Computed values

tetragonal Cs₂CaGeO₄ (I4̄, #82); a hybrid's calculation of manganese's light (HSE06 ΔSCF on r2SCAN+U's structure, scaled to measurement); energy of Mn²⁺'s emission: 2.19 eV
monoclinic NaAgMgSiO₄ (Pc, #7); a hybrid's calculation of manganese's light (HSE06 ΔSCF on r2SCAN+U's structure, scaled to measurement); energy of Mn²⁺'s emission: 2.33 eV
CaZnSi₂O₆ clinopyroxene; a hybrid's calculation of manganese's light (HSE06 ΔSCF on r2SCAN+U's structure, scaled to measurement); energy of Mn²⁺'s emission: 1.82 eV
Ca4Be3(SeO4)F12 (P-4); a hybrid's calculation of manganese's light (HSE06 ΔSCF on r2SCAN+U's structure, scaled to measurement); energy of Mn²⁺'s emission: 2.61 eV
Mg2SnF6 (P-31m); a hybrid's calculation of manganese's light (HSE06 ΔSCF on r2SCAN+U's structure, scaled to measurement); energy of Mn²⁺'s emission: 2.016 eV
monoclinic Mg₂HfO₄ (C2/m, #12); a hybrid's calculation of manganese's light (HSE06 ΔSCF on r2SCAN+U's structure, scaled to measurement); energy of Mn²⁺'s emission: 1.704 eV
orthorhombic MgZn₂S₃ (Cmc2₁, #36), ion: Mn2+, site: Zn; a hybrid's calculation of manganese's light (HSE06 ΔSCF on r2SCAN+U's structure, scaled to measurement); energy of Mn²⁺'s emission: 2.168 eV